Simulation summary

CaAl2Si2-type Cd2BaAs2 in P-3m1 / DFT (LDA) / computed smallest direct gap: 0.245 eV [measured: band gap 0.73 eV (powder, photoluminescence)]
CdLaPS in R-3m / DFT-PBEsol / computed smallest direct gap: 0.763 eV